With DFT-r2SCAN, we obtain for a (0 0 1) slab of ScBiO4 (space group P2/c) (top layer half a plane of O, then half a plane of O and BiSc, from the bulk band edges) a valence band maximum below the vacuum level of 7.5 eV.

Calculations on VRhSb (space group F-43m) (at 5 GPa) with TM yield an average volume per atom of 18 A^3/atom.

With r2SCAN+rVV10, we obtain for InBi2S4I (space group C2/m) a formation energy of -0.6 eV per atom.

With DFT-r2SCAN, we obtain for K3Na3Nb8O35P5 (space group R32) an energy above the convex hull of 0.0 meV atom⁻¹, a cohesive energy of the solid of 5.95 eV per atom and a crystal density of 3.84 g cm⁻³.

Calculations on TaFeZn2O6 (space group P2_1/m) with r2SCAN+U shifted to the HSE06 gap yield a real part of the refractive index for E ∥ b at 589 nm of 2.26, a 589 nm refractive index along an indicatrix axis inclined at 31° to a of 2.31 and a refractive index n for 589 nm light polarised at 31° to the c axis of 2.33.

Calculations on PdFe5 (space group Cmme) with DFT-r2SCAN (remark: the magnetic order is undecided) yield a maximum local magnetic moment of 3.03 μ_B, a saturation magnetization of 2.16 T, an abs(P(EF)) of 59 % and an energy change from FM to the most stable non-FM ordering of 0.0 meV per magnetic atom.

Calculations on ordered Cd0.75Zn0.25Se (space group P-43m) with DFT-HSE06 yield a calculated minimum direct band gap of 1.69 eV.

With HSE06+D3, we obtain for PrTeI (space group Pmmn) a crystal density of 5.56 g cm⁻³ and a decomposition energy (negative if stable) of 120 meV atom⁻¹.

Calculations on FeMnNiO4 (space group Imma) with r2SCAN+U yield a crystal density of 5.32 g cm⁻³.

Calculations on Ta3W2Mo3 (space group Imm2) (+1% biaxial strain in the (010) plane) with DFT-r2SCAN yield an a-axis length of 3.234 Å, a b-axis lattice constant of 4.522 Å, a c of 18.27 Å, a crystal density of 14.89 g cm⁻³, an average nearest-neighbor distance ⟨dNN⟩ of 2.752 Å and a minimum first-shell coordination distance d_min of W of 2.714 Å.

Calculations on IrCoCaGe2 (space group I-4m2) with DFT-r2SCAN yield a plasma frequency of 3.72 eV, an rms Fermi velocity ⟨v_F²⟩^(1/2) of 5.44 ×10⁵ m/s, a λ × ρ0 of 19.9 ×10⁻¹⁶ Ω m², a min. plasma freq. of 3.31 eV, a maximum plasma energy ħω_p of 4.44 eV and a ρ0λ along the best axis of 15.1 ×10⁻¹⁶ Ω m².

Calculations on Ta4CuIrAl4 (space group Amm2) with DFT-r2SCAN yield a formation energy of -0.4 eV per atom.

Calculations on Mg2GeO4 (space group C2/m) with rigid-ion Morse (force field) yield an average volume per atom of 10 A^3/atom. Experimentally, Mg2GeO4 (Fd-3m) has a volume of 10.01 Å³/atom (diffraction).

Calculations on the N-F pair (N_O–F_O) in B4 ZnO with DFT-HSE06 (remark: F_O–N_O(+5) has rearranged away from the named sites; F_O–N_O(+5) may not be converged; shallow levels aren't counted) yield a highest stable charge state of 5 e.

With r2SCAN+rVV10 with HSE06 band edges, we obtain for Fm-3m Pt(100) on Pnma SrHfO3(010) (remark: this method failed a lab check: a barrier's change between two metals on one substrate) an n-type Schottky barrier of 3.23 eV and a p-type Schottky barrier of 2.51 eV.

Calculations on CaNiCu (space group Cm) with DFT-r2SCAN yield an elastic tensor component C46 of 2.1 GPa.